Poisson's ratio: theory against experiment

rock-salt HfN (Fm-3m). Calculations give 0.256 with PBE, 0.255 with PBE0, 0.257 with r2SCAN+rVV10, 0.258 with LDA and 0.256 with PBEsol. Measurements give 0.25 (cubic) and 0.28 (sound velocity).

NiO (R-3m). Calculations give 0.364 with LDA, 0.35 with AM05, 0.299 with r2SCAN, 0.327 with PBE and 0.28 with PBEsol+U. Measurements give 0.278 (trigonal, single crystal, 296 K, Hill average from single-crystal constants, ultrasonic pulse).

cubic SrTiO3 (Pm-3m). Calculations give 0.234 with HSE06, 0.238 with PBEsol, 0.235 with PBE0, 0.234 with r2SCAN and 0.236 with PBE. Experiment gives 0.23 and 0.232 (bulk).

rhombohedral B4C (R-3m). Calculations give 0.206 with LDA, 0.181 with r2SCAN, 0.186 with PBE0, 0.191 with PBE and 0.187 with HSE06. In the lab it is 0.207 (B4C type) and 0.173 (rhombohedral boron carbide, ceramic, 300 K, resonant ultrasound spectroscopy).

cubic BAs (F-43m). Calculations give 0.151 with PBEsol, 0.137 with HSE06, 0.136 with r2SCAN, 0.14 with PBE and 0.151 with LDA. Experiment gives 0.22 (cubic).

cubic V3Si. Calculations give 0.407 with PBEsol, 0.408 with LDA, 0.338 with r2SCANh, 0.395 with rev-vdW-DF2 and 0.382 with PBE. Experiment gives 0.298.

trigonal Te (P3121). Calculations give 0.217 with r2SCAN, 0.226 with PBE+D3, 0.213 with PBE, 0.235 with PBEsol and 0.24 with LDA. Measurements give 0.33 (hexagonal).

C40 CrSi2 (P6222). Calculations give 0.189 with PW91, 0.225 with MACE-MPA-0 (machine-learned potential), 0.183 with r2SCAN, 0.187 with PBEsol and 0.182 with PBE. Experiment gives 0.18.